First-principles data

In the lab, CuPd (Pm-3m) shows a volume of 13.34 Å³/atom (diffraction). Calculations on B2 CuPd with DFT (LDA) yield a cell volume per atom of 12.6 Å³ per atom. With r2SCAN+rVV10, we obtain for KInS2 (C2/c) a total magnetic moment per atom of 0.00 μB per atom. Calculations on the (110) surface of MnPtAs (F-43m) (8.4 Å film) with DFT-PBEsol yield a calculated VBM–CBM gap of 0.00 eV. With DFT-PBEsol, we obtain for Al2BAs3 (P3m1) an incompressibility of 82 GPa. Calculations on W2NbCN2 (P3m1) with DFT (r2SCAN) yield a c-axis resistivity–mean free path product of 17.82 10⁻¹⁶ Ω m². Calculations on RbMgAs (P4/nmm) with r2SCAN+rVV10 yield a calculated direct band gap of 1.72 eV. With LAK, we obtain for Rb2KP (P63/mmc) a ρ_calc of 2.66 g/cm³ and an energy above the lowest-energy combination of other phases of -8 meV per atom. Calculations on ZrO2 (Imma) with DFT-PBE yield a total magnetic moment per atom of 0.00 μB per atom.